Calculated properties

r2SCAN gives AlIrTi$_{2}$ (P4/mmm) a mean density of states in a window of roughly ±0.2 eV centred on E$_{F}$ of 0.892 states/eV per atom and a Fermi-surface average of v$_{F}$ of 3.382 10⁵ m/s. AM05 predicts that β-Ti has a mean density of states in a window of roughly ±0.2 eV centred on E$_{F}$ of 2.162 states/eV per atom, a Fermi-surface average of v$_{F}$ of 3.080 10⁵ m/s, an orientationally averaged unscreened plasma frequency of 6.161 eV, an orientation-averaged ρλ product of 4.575 10⁻¹⁶ Ω m² and a structural energy difference ΔE relative to the hcp phase of 99.79 meV/atom. In experiments on Ti (P63/mmc), the plasma energy is 2.52 eV (Drude fit by eye to infrared optical constants).